rVV10 gives GaSBr [C2/m] a formation energy per atom of -0.90 eV atom⁻¹.

r²SCAN+U+rVV10 shifted to the HSE06 gap gives Cd2FeI6 [C2/m] a zero-frequency electronic refractive index of 2.24, an ε_inf of 5.02, an index of refraction at 589 nm of 2.35, an optical birefringence (λ → ∞) of 0.067, a birefringence (λ = 589 nm) of 0.085 and an Abbe number of 14.

r²SCAN+rVV10 with HSE06 band edges predicts that Cmcm ZrSi2(010)/P4_12_12 SiO2(001) (remark: this method failed a lab check: a barrier's change between two metals on one substrate) has an electron barrier height of 3.10 eV and a hole barrier height of 4.45 eV.

r2SCAN gives Nb3S [I-42m] an interband part of Im ε(ω) at a photon energy of 0.5 eV of 85, an interband part of Im ε(ω) at a photon energy of 0.75 eV of 68, an interband part of Im ε(ω) at a photon energy of 1 eV of 59, an interband part of Im ε(ω) at a photon energy of 1.25 eV of 52, an interband part of Im ε(ω) at a photon energy of 1.5 eV of 44 and an interband part of Im ε(ω) at a photon energy of 2 eV of 33.

r²SCAN+rVV10 gives CaGa2S4 [Cccm] a volume per atom of 21.7 Å^3/atom. As measured, CaGa2S4 (P21/c) has a volume of 22.55 Å³/atom (270 K, diffraction).

r²SCAN+rVV10 predicts that CuSbS2 [C2/c] has a Cu–S nearest-neighbor distance of 2.14 Å and a Sb–S nearest-neighbor distance of 2.46 Å.

r²SCAN shifted to the HSE06 gap gives Y2Ti2O5Se2 [I4/mmm] a calculated absorption onset energy minus bandgap of 0.80 eV, a threshold energy for direct absorption of 10 per micrometer of 3.01 eV, an optical absorption coefficient for vertical transitions at a wavelength of 589 nm of 1.3 per μm and an ideal solar conversion efficiency of a 0.5 micron thick PV cell without phonon-assisted absorption of 12.2 %.

r²SCAN+rVV10 gives KInO [C2/m] an electron density-of-states effective mass of 0.73 m0, a N_C (300 K) of 1.6e+19 cm⁻³, an E_CB2 − E_CB1 of 1.72 eV, a hole effective mass of 0.84 m0, a density of states effective mass of holes of 1.8 m0 and an effective density of states for holes at T = 300 K of 6.1e+19 cm⁻³.

PBEsol gives WCoRu [Imm2] a N(E) within ~0.2 eV of E_F of 1.312 states/eV per atom, an average Fermi velocity of 2.777 10⁵ m/s, a spin polarisation in the vicinity of the Fermi level of -17.49 %, a G_VRH of 113.1 GPa, a Young's modulus (Voigt–Reuss–Hill average) of 299.6 GPa and a highest spin moment of any atom of 0.788 Bohr magnetons.

r2SCAN gives CaSiTeO6 [P-31c] an electron density-of-states effective mass of 0.63 m0, a N_C (300 K) of 1.3e+19 cm⁻³, an E_CB2 − E_CB1 of 0.29 eV, a hole effective mass of 6.7 m0, a density of states effective mass of holes of 14 m0 and an effective density of states for holes at T = 300 K of 1.3e+21 cm⁻³.

r2SCAN predicts that La4MgGa2 [R-3m] has a wavelength at the reflectance minimum of 630 nm and a reflectivity at the dip of 52 %.

r²SCAN+rVV10 predicts that amorphous Ge50Si11S39 (remark: a learned potential made the glass; this method failed its lab check; its conductivities tend to be low) has an AF thermal conductivity at 300 K of 0.259 W/(m·K) and a heat diffusivity at 300 K of 0.169 mm²/s.

r²SCAN shifted to the HSE06 gap predicts that La4PtO7 [C2/m] has a calculated absorption onset energy minus bandgap of 1.66 eV, a threshold energy for direct absorption of 10 per micrometer of 4.19 eV, an optical absorption coefficient for vertical transitions at a wavelength of 589 nm of 0.00 per μm and an ideal solar conversion efficiency of a 0.5 micron thick PV cell without phonon-assisted absorption of 1.6 %.

r2SCAN predicts that La2IrPd3Sn4 [P-4m2] has a ρ of 9.32 g cm⁻³.

r²SCAN+rVV10 predicts that C32H30Mn2N2O10 [P-1] has a largest local spin moment inside an integration sphere of 4.17 Bohr magnetons.

r2SCAN predicts that CaAl2GeO6 [C2/c] has a Ge–O nearest-neighbor distance of 1.74 Å, an Al–O nearest-neighbor distance of 1.79 Å and a Ca–O nearest-neighbor distance of 2.35 Å.

r²SCAN+rVV10 predicts that AgInGeTe4 [I-4] has an elastic stiffness C11 of 47.3 GPa, an elastic stiffness C12 of 26.4 GPa, an elastic stiffness C13 of 25.3 GPa, an elastic stiffness C33 of 45.0 GPa, an elastic stiffness C44 of 22.1 GPa and an elastic stiffness C66 of 26.8 GPa.

HSE06+D3 gives beta-As2Te3 [R-3m] (+2.4% [0001] uniaxial strain, lateral dimensions fixed) a mean NN distance of 2.836 Å, a distance from tellurium to the closest atom in its first coordination shell of 2.805 Å and a distance from Te to its farthest first-shell neighbor of 2.963 Å.

r²SCAN+rVV10 gives Fm-3m Cu(100) covered by P6_3/mmc Ru(10-11), lattice match 3 a work of interfacial separation of 4.30 J/m2, a shortest nearest-neighbour distance across the interface of 2.50 Å and a work function difference (film minus the substrate) of 0.441 eV.

r2SCAN gives La5Ru2Bi [I4/mcm] a worst-axis ρ_0λ of 34.8 ×10⁻¹⁶ Ω m².

linear response in r²SCAN predicts that Ru4ZnSi3 [P4/nbm] (spin-orbit: if heavy) has an electron-phonon coupling strength of 0.23.

r²SCAN0 gives Al2NP [Pmn21] (+3% biaxial strain in the (001) plane, other dimensions held) a calculated direct band gap of 1.867 eV.

r²SCAN+rVV10 predicts that the C7H12Li2O11S(001) surface [P-1] (outermost layer 2 H, subsurface a half layer of H and 2 O) has a half the trace of the surface stress tensor (tensile positive) of 0.3 N/m.

r²SCAN+rVV10 gives amorphous Hf91Te9 oxide (remark: a learned potential made the glass) an electronic dielectric constant ε_el of 4.37 and a total static dielectric constant of 18.8.

r2SCAN gives Ca2Au3Ga4Bi [P-4m2] a formation energy per atom of -0.49 eV atom⁻¹.

r2SCAN predicts that Pd8GaSb2 [C2/m] has a L* (CIELAB colour) of 80, a CIELAB red-green coordinate a* of 0.00, a color parameter b* of 7 and a chroma in the CIE L*a*b* colour space of 7.

r2SCAN gives Ti2Cr3Si [P6_3/mmc] an ε_1 at 633 nm of -1.1 and an imaginary relative permittivity (2nk) at 633 nm of 33.

r2SCAN gives Y6SnP2S3 [C2/m] an interband part of Im ε(ω) at a photon energy of 3 eV of 6.6 and an interband part of Im ε(ω) at a photon energy of 5 eV of 7.0.

r2SCAN gives the InSn2ON3(01-15) surface [R-3m] a surface energy of 1.70 J/m2.

r2SCAN predicts that YAg3F6 [R-3c] has an electron density-of-states effective mass of 0.71 m0, a N_C (300 K) of 1.5e+19 cm⁻³, an E_CB2 − E_CB1 of 2.18 eV, a hole effective mass of 6.2 m0, a density of states effective mass of holes of 18 m0 and an effective density of states for holes at T = 300 K of 1.9e+21 cm⁻³.

r²SCAN+rVV10 gives Zn8B12O25 [Amm2] a ρ of 4.33 g cm⁻³, an energy above the convex hull of competing phases of 16 meV atom⁻¹ and an energy of cohesion of 5.86 eV atom⁻¹.

r2SCAN predicts that LiSrBS3 [Pnma] has a ΔE(VB1–VB2) of 0.00 eV.